Q: What does r2SCAN meta-GGA give for Fe6Pd12Pt (R-3)?
A: The Fe local moment is 3.38 μB and the Pt local moment is 0.26 μB.

Task: estimate the r²SCAN+U result for monoclinic Na3LiCuTeO6 (C2, No. 5).
Answer: Cu local moment 0.71 μB

Q: What does r²SCAN+U give for LiInUCl6 (P-31c)?
A: The U local moment is 1.89 μB.

Task: estimate the r²SCAN+U result for tetragonal NiCoCrO4 (P4122, No. 91).
Answer: Ni local moment 1.61 μB, Co local moment -2.77 μB and Cr local moment 2.34 μB

Task: estimate the r²SCAN+U result for monoclinic MgCo2V2O8 (Pm, No. 6).
Answer: Co local moment 2.59 μB

Task: estimate the r2SCAN meta-GGA result for Ti5Al2Sn (I4/mcm).
Answer: Sn local moment -0.03 μB

Task: estimate the r2SCAN meta-GGA result for hexagonal GdPdIn (P-62m, No. 189).
Answer: Gd local moment 7.14 μB

Q: What does r2SCAN meta-GGA give for triclinic CoNi4Pt7 (P-1, No. 2)?
A: The Co local moment is 2.17 μB.

Task: estimate the r²SCAN+U result for trigonal CaScPuO6 (P-31c, No. 163).
Answer: Pu local moment 1.24 μB and O local moment -0.08 μB

Q: What does r2SCAN meta-GGA give for cubic Lu2Ir2O7 (Fd-3m, No. 227)?
A: The Ir local moment is 0.50 μB.
When it is measured, the ordered moment is 0.45 μB (pyrochlore, for Ir, neutron powder diffraction).

Task: estimate the r²SCAN+U result for CsK2CeF6 (R3).
Answer: Ce local moment 0.94 μB

Q: What does r2SCAN meta-GGA give for Pu2Cl3F2 (C2/m)?
A: The Pu local moment is 4.79 μB.